Task: give the experimental result for LiGaS2 (orthorhombic Pna21, Pna21, Z = 4, single crystal, X-ray diffraction).
Answer: unit cell volume 318.4 Å³, or 19.90 Å³ per atom